DFT results

Formula, Space group, Case, expt., Method, Result
CsRbIrF6, P312, 193Ir Mössbauer spectrum, -, r2SCAN meta-GGA, Ir isomer shift δ (vs. Ir metal) -1.69 mm/s
C15H13ClN2O3, P-1, -, -, r2SCAN+rVV10, C–Cl nearest-neighbor distance 1.74 Å
Ba3Zn4Ge4, Immm, -, -, r2SCAN meta-GGA, Fermi-level DOS projected onto Ba 5d orbitals (per eV per Ba atom) 0.35; Fermi-level DOS projected onto Zn 3d orbitals (per eV per Zn atom) 0.006; Fermi-level DOS projected onto Ge 4s orbitals (per eV per Ge atom) 0.006; Fermi-level DOS projected onto Ge 4p orbitals (per eV per Ge atom) 0.22
KLiTcBr6, P-31c, -, -, r2SCAN+rVV10, Tc–Br nearest-neighbor distance 2.52 Å; Li–Br nearest-neighbor distance 2.69 Å; K–Br nearest-neighbor distance 3.20 Å
B2 RuAl, -, -, a = 2.992 Å (diffraction), B3LYP, unit cell dimension a 3.002 Å
NaCu2PSe3S, Cm, -, -, PET-OMAD-S (machine-learned potential), bulk modulus 48 GPa
kotulskite (PdTe), -, +1.2% axial strain in the [1-100] direction, unstrained PdTe (P63/mmc): volume 21.17 Å³/atom (diffraction), PET-OMat-S (machine-learned potential), mean atomic volume 22 Å³/atom
La2YMg5, I4/mmm, -, -, r2SCAN meta-GGA, Mg–Mg nearest-neighbor distance 3.19 Å; Y–Mg nearest-neighbor distance 3.19 Å; La–Mg nearest-neighbor distance 3.35 Å
Ca2Sc2Bi2As, I4/mmm, -, -, r2SCAN+rVV10, mean Bader effective charge QB of Ca 1.41 e; mean Bader effective charge QB of Sc 1.51 e; mean Bader effective charge QB of Bi -1.89 e; mean Bader effective charge QB of As -2.06 e
Ag3TaTe2Se2, Cmm2, T = 300 K, -, r2SCAN+rVV10, cubic anharmonic force as a percentage of the harmonic force at classical thermal displacements 21; percentage share of four-phonon interactions in the scattering of heat-conducting phonons 34; percentage contribution of tunneling to thermal conductivity 3
V2O5(001) [P21/m] on a Ge2Sb2Te5(0001) [P-3m1] substrate, -, -, -, r2SCAN+rVV10, ideal work of separation (W_sep) 0.37 J/m²; minimum distance across the interface d_min 2.90 Å; interface dipole Δ 2.57 eV
Zr6PdBi2, P31m, -, -, HSE06 hybrid DFT, density of electronic states g(E) within roughly 0.4 eV on either side of the Fermi level 0.528 states/eV per atom